{"compound": "HfHo2O4Br2", "space_group": "No. 68", "method": "GGA-PBE", "formation energy per atom [eV/atom]": -3.06}
{"compound": "ZnHgBeTe3", "space_group": "No. 156", "method": "PET-OMAD-S (machine-learned potential)", "softest optical mode frequency at q = 0 (negative if unstable) [cm-1]": 18.11}
{"compound": "BaSrTi2O6", "space_group": "Cm", "method": "r2SCANh", "volume per atom [Å³ per atom]": 12.4}
{"compound": "Mn7O8", "space_group": "No. 5", "method": "r2SCAN+U", "volume per atom [Å³ per atom]": 13.0}
{"compound": "TaCu2Ga", "space_group": "Fm-3m", "method": "PET-OMAD-S (machine-learned potential)", "volume per atom [Å³ per atom]": 13.6}
{"compound": "chromium monoboride", "space_group": "No. 62", "method": "GGA-PBE", "bulk modulus K [GPa]": 300, "lab value": "CrB (Cmcm): bulk modulus 269 GPa (powder, X-ray diffraction under hydrostatic compression)"}
{"compound": "TaNbN2", "space_group": "Imm2", "method": "revTPSS", "mh* (harmonic average over directions) [mₑ]": 0.155}
{"compound": "WPb4RaO8", "space_group": "No. 118", "method": "r²SCAN", "ρ [g/cm3]": 7.83, "decomposition energy ΔEd (compound minus competing phases) [meV per atom]": 47, "cohesive energy Ec [eV/atom]": 4.98}
{"compound": "CuGeBO4", "space_group": "No. 82", "method": "HSE", "theoretical energy gap [eV]": 2.40}
{"compound": "CHA-type silica", "system": "start: r²SCAN", "method": "GW (G0W0 from r2SCAN)", "theoretical energy gap [eV]": 10.11, "lab value": "SiO2 (amorphous, fused silica): band gap 9.0 eV (298 K)"}
{"compound": "BiGdRa2O6", "space_group": "No. 225", "method": "r²SCAN", "remark": "the magnetic order is undecided", "maximum atomic magnetic moment μ_max [μB]": 6.83, "volume magnetization μ0M [T]": 0.00, "energy of the lowest non-ferromagnetic order relative to the ferromagnetic state [meV per magnetic atom]": 0.0}
{"compound": "L21 InAg2Sc", "method": "GGA-PBE", "magnetic moment per atom [Bohr magnetons per atom]": 0.00}
{"compound": "lithium tetrafluoroborate", "space_group": "No. 88", "method": "r²SCAN", "formation energy per atom [eV/atom]": -3.14, "lab value": "LiBF4 (P3121): formation enthalpy -1838.4 kJ/mol, or -3.1756 eV/atom (298 K)"}
{"compound": "calcium diazenide", "space_group": "No. 139", "method": "r2SCAN+rVV10", "energy width of the hyperbolic regime [eV]": 0.35}
{"compound": "KSb3O5", "space_group": "No. 14", "method": "an optimally tuned hybrid with spin-orbit coupling", "theoretical energy gap [eV]": 4.75}
{"compound": "HgBiCsTe3", "space_group": "No. 63", "method": "r2SCAN+rVV10", "ρ [g/cm3]": 6.87, "decomposition energy ΔEd (compound minus competing phases) [meV per atom]": -19, "cohesive energy Ec [eV/atom]": 2.51}
{"compound": "rocksalt lithium fluoride", "method": "GGA-PBEsol", "me* [mₑ]": 0.88}
{"compound": "ε-zirconium dihydride", "system": "at a pressure of 5 GPa", "method": "GGA-PBEsol", "remark": "without LO-TO splitting", "highest optical phonon frequency at Γ [cm-1]": 1342}
{"compound": "InCa2SbO6", "space_group": "No. 123", "method": "HSE", "theoretical lowest direct band-gap energy E_dir [eV]": 3.711, "lab value": "InCa2SbO6 (P21/c): band gap 4.5 eV (powder, diffuse reflectance)"}
{"compound": "RbGaBr3", "space_group": "R-3", "method": "r2SCAN+rVV10", "ρ [g/cm3]": 3.52, "cohesive energy Ec [eV/atom]": 3.02}
{"compound": "FeK3Te2O9", "space_group": "No. 2", "method": "r²SCAN", "ρ [g/cm3]": 4.22, "decomposition energy ΔEd (compound minus competing phases) [meV per atom]": -3, "cohesive energy Ec [eV/atom]": 4.01}
{"compound": "KRbSe3", "space_group": "No. 36", "method": "r²SCAN", "ρ [g/cm3]": 3.64, "decomposition energy ΔEd (compound minus competing phases) [meV per atom]": 12, "cohesive energy Ec [eV/atom]": 2.78}
{"compound": "Zr6Cd2O", "space_group": "Fm-3m", "method": "r²SCAN", "magnetic moment per atom [Bohr magnetons per atom]": 0.20}
{"compound": "MnTi2O4", "space_group": "P41", "method": "r2SCAN+U", "volume per atom [Å³ per atom]": 11.6}